DFT results

Cs2Rb2OBr2 (I4/mmm), neutral Cu_i center, calculated in a cell of 35 atoms
functional: TM
calculated widest gap near the Fermi level: 0.874 eV
calculated gap between filled and empty levels: 0.000 eV

SiO2 (Im-3m), neutral V_O center (site 1 of 2), calculated in a cell of 24 atoms
functional: hybrid DFT (HSE06)
calculated widest gap near the Fermi level: 6.664 eV
calculated gap between filled and empty levels: 6.664 eV
experiment: undoped SiO2 (phase not stated): band gap 9.0 eV (indirect)

In5GaAs3Sb3 (Cm)
functional: hybrid DFT (HSE06)
calculated widest gap near the Fermi level: 0.208 eV
calculated gap between filled and empty levels: 0.208 eV

AlSCl (C2/m), Te substituting for S, 1 in 12
functional: HSE06+D3(BJ)
calculated widest gap near the Fermi level: 4.449 eV
calculated gap between filled and empty levels: 4.449 eV

wurtzite-stannite Cu2CdSiS4, Ge_Si center, substitution level 1/4
functional: r2SCAN0
calculated widest gap near the Fermi level: 3.166 eV
calculated gap between filled and empty levels: 3.166 eV
experiment: undoped Cu2CdSiS4 (wurtz-stannite, Pmn21): band gap 2.45 eV (300 K, indirect)

Na2MgC2O6 (R-3)
functional: hybrid DFT (HSE06)
calculated widest gap near the Fermi level: 6.552 eV
calculated gap between filled and empty levels: 6.552 eV

Ga5AlN4P2 (P3)
functional: CAM-B3LYP
calculated widest gap near the Fermi level: 4.230 eV
calculated gap between filled and empty levels: 4.230 eV

SrBi2O4 (C2/m), Y substituting for Bi (site 2 of 2), 1 in 8
functional: DFT (LDA)
calculated widest gap near the Fermi level: 2.388 eV
calculated gap between filled and empty levels: 2.388 eV

Ag3PS4 (Pmn2_1), Co_P center, substitution level 1/4
functional: DD-RSH-CAM
remark: doubtful
calculated widest gap near the Fermi level: 1.270 eV
experiment: undoped Ag3PS4 (Pmn21): band gap 2.43 eV (powder, diffuse reflectance)

CdZnSeTe (R3m), neutral Zn_Te center, calculated in a cell of 28 atoms
functional: DFT (r2SCAN)
calculated widest gap near the Fermi level: 0.526 eV
calculated gap between filled and empty levels: 0.526 eV

InGa4Al3Se8 (P3m1)
functional: DD-RSH-CAM
calculated widest gap near the Fermi level: 2.162 eV
calculated gap between filled and empty levels: 2.162 eV

PbZnS2 (P3m1), Se_S center (site 4 of 4), substitution level 1/16
functional: r2SCAN+rVV10
calculated widest gap near the Fermi level: 0.495 eV
calculated gap between filled and empty levels: 0.495 eV